{"compound": "Pu2PdBaS4", "space_group": "No. 63", "method": "r2SCAN meta-GGA", "atomisation energy per atom [eV atom⁻¹]": 5.04, "mass per unit volume [g/cm3]": 7.37}
{"compound": "CrReB2", "space_group": "No. 38", "method": "DFT (PBEsol)", "remark": "without LO-TO splitting", "highest optical phonon frequency at Γ [cm^-1]": 767}
{"compound": "Ti/InAlAs2(001) stack", "method": "r2SCAN with HSE06 band edges", "remark": "this method failed a lab check: a barrier's change between two contacts on one III–V crystal; this method failed a lab check: a barrier's change between two nitrides or other such compounds on Si or Ge", "barrier height ΦBn [eV]": 0.578, "barrier height ΦBp [eV]": 0.782}
{"compound": "IrAsS", "space_group": "No. 29", "method": "r2SCAN meta-GGA", "volume per atom [Å³/atom]": 16.4}
{"compound": "ZrBeSi", "space_group": "P63/mmc", "method": "r2SCAN meta-GGA", "calculated bandgap [eV]": 0.00}
{"compound": "Au3AgMg6", "space_group": "No. 11", "method": "r2SCAN meta-GGA", "Drude plasma frequency [eV]": 6.26, "√⟨v_F²⟩ [×10⁵ m/s]": 9.99, "interconnect figure of merit ρλ [×10⁻¹⁶ Ω m²]": 13.2, "plasma frequency along the direction where it is lowest [eV]": 5.83, "ħω_p (max) [eV]": 6.85, "best-axis ρλ [×10⁻¹⁶ Ω m²]": 11.1}
{"compound": "Al2Ga3P3S3", "space_group": "No. 25", "system": "V_S center, 1b site (0, 0.5, 0.22), under growth conditions most favorable to the defect", "method": "r2SCAN with HSE06 band edges", "remark": "further charges may be stable", "formation energy (EF = Eg/2) [eV]": 1.19}
{"compound": "Fe3B7O13I boracite", "space_group": "No. 219", "method": "r2SCAN+U", "zz component of the Fe electric-field-gradient tensor in its principal axis system [×10²¹ V/m²]": 16.1, "EFG asymmetry parameter η at the Fe site": 0.88, "zz component of the I electric-field-gradient tensor in its principal axis system [×10²¹ V/m²]": -0.67, "EFG asymmetry parameter η at the I site": 0.00, "magnitude of the I quadrupole coupling constant [MHz]": 11.1, "highest-frequency I NQR line [MHz]": 3.34}
{"compound": "Mn3NaCl8", "space_group": "No. 12", "method": "r2SCAN+U+rVV10", "E_exfol [meV/Å²]": 11.5, "energy of exfoliation [meV/atom]": 46, "exfoliation energy for a more favorable stacking order [meV/Å²]": 11.9, "single-layer ionization energy (IE) [eV]": 7.10}
{"compound": "GeSi3", "space_group": "No. 115", "system": "uniaxial [100] strain of +1.6%", "method": "PET-MAD-S 1.6 (machine-learned potential)", "strain energy [meV/atom]": 1.957, "tension-positive uniaxial stress [GPa]": 1.972}
{"compound": "BiTeSe", "space_group": "C2/m", "method": "r2SCAN + spin-orbit coupling", "remark": "The undoped crystal's own electrons and holes change the coefficient by 10 μV/K or more up to 10¹⁹ per cm³ at 600 K and up to 10²⁰ at 900 K, and the second set's often at heavier doping and lower temperature too. Those values hang on the gap, and on giving electrons and holes the same relaxation time. r2SCAN usually makes a gap too narrow. HSE06 gives these bands a gap of 0.33 eV", "Seebeck coefficient along the maximum-conductivity direction at zero doping and T = 300 K [μV K⁻¹]": 171, "Seebeck coefficient along the maximum-conductivity direction at zero doping and T = 600 K [μV K⁻¹]": -43, "Seebeck coefficient along the maximum-conductivity direction at zero doping and T = 900 K [μV K⁻¹]": -116, "S (undoped, second-best conducting axis, 300 K) [μV K⁻¹]": -7, "S (undoped, second-best conducting axis, 600 K) [μV K⁻¹]": 103, "S (undoped, second-best conducting axis, 900 K) [μV K⁻¹]": 122}
{"compound": "Rh3W", "space_group": "No. 221", "method": "DFT (PBEsol)", "lowest zone-center optical phonon frequency (negative if imaginary) [cm^-1]": 101.0, "e-ph coupling constant": 0.400, "average distance an electron travels between collisions at 300 K [nm]": 6.672}
{"compound": "RhMg3Ca", "space_group": "No. 11", "method": "r2SCAN meta-GGA", "colour parameter L*": 84, "a* coordinate in CIELAB color space": 3, "b* coordinate in CIELAB colour space": 3, "metric chroma C*ab": 4}
{"compound": "C8H9NO4S", "space_group": "P-1", "method": "r2SCAN+rVV10", "volume per atom [Å³/atom]": 9.7, "expt.": "volume 10.38 Å³/atom (296 K, diffraction)"}
{"compound": "C6H9ClN4O5", "space_group": "No. 2", "method": "r2SCAN+rVV10", "convex hull distance ΔE_hull [meV/atom]": 537, "atomisation energy per atom [eV atom⁻¹]": 4.27, "mass per unit volume [g/cm3]": 1.79}
{"compound": "HfSc5N5", "space_group": "No. 12", "system": "(2 0 1) facet", "method": "r2SCAN meta-GGA", "WF [eV]": 2.32}